First-principles data

1. YNiAlGa in #36: PET-OMat-S (machine-learned potential) atomic volume 18 Å3/atom
2. Mg10Ag3Ga3 in #189: r²SCAN atomic volume 20 Å3/atom
3. Ti4InC2As in #187: HSE12s atomic volume 14 Å3/atom
4. Cs2IrBr4Cl2 in #139: r²SCAN+rVV10 atomic volume 31 Å3/atom
5. NbBrCl3 in #12: r²SCAN+rVV10 atomic volume 26 Å3/atom
6. Ca2IrO4 in #139: GGA-PBEsol atomic volume 13 Å3/atom [measured: Ca2IrO4 (P-62m): volume = 11.70 Å³/atom (diffraction)]
7. Mn3V2Si3O12 in #2: r²SCAN+U atomic volume 10 Å3/atom [measured: Mn3V2Si3O12 (Ia-3d): volume = 10.35 Å³/atom (diffraction)]
8. V7Al45 in #12: r²SCAN atomic volume 16 Å3/atom
9. C20H18N4NiO6 in #2: r²SCAN+rVV10 atomic volume 9 Å3/atom
10. CrNi4Pt7 in #2: r²SCAN atomic volume 14 Å3/atom
11. β-AgGaO2, under biaxial strain of +0.5% in the (100) plane: PET-OMat-S (machine-learned potential) atomic volume 14 Å3/atom [measured: unstrained AgGaO2 (Pna21): volume = 13.59 Å³/atom (293 K, diffraction)]
12. Gd2Zn2SbAsO2 in P4mm: r²SCAN atomic volume 19 Å3/atom
13. Li2B4O7 in #110: GGA-PBE atomic volume 10 Å3/atom [measured: volume = 8.85 Å³/atom (diffraction)]
14. mawbyite (PbFe2(AsO4)2(OH)2): r²SCAN+U atomic volume 12 Å3/atom [measured: volume = 11.50 Å³/atom (diffraction)]
15. LaYCu2O6 in #155: DFT-LDA atomic volume 11 Å3/atom
16. MgZn5O6 in #164, uniaxial [0001] strain of +0.5%: rigid-ion Morse (force field) atomic volume 9 Å3/atom
17. Pb3CdSe4 in #139: WC atomic volume 28 Å3/atom
18. V4RuGa in #123: r²SCAN atomic volume 14 Å3/atom
19. C4H5NO4Se in #2: r²SCAN+D3(BJ) (remark: doubtful: it relaxed to a cell whose proportions differ from the given one's by over 8%) atomic volume 10 Å3/atom
20. Al4V2O9 in #165: r²SCANh atomic volume 9 Å3/atom
21. AgBiTe2 in #166, relaxed from P-3m1: r²SCAN+rVV10 atomic volume 29 Å3/atom [measured: AgBiTe2 (P-3m1): volume = 29.89 Å³/atom (diffraction)]
22. Cs3Rb2NpO6 in #12: r²SCAN atomic volume 22 Å3/atom
23. CuGeAsTe in #160: r²SCAN+rVV10 atomic volume 24 Å3/atom
24. Mg5HgS4Te2 in #156: HSE atomic volume 27 Å3/atom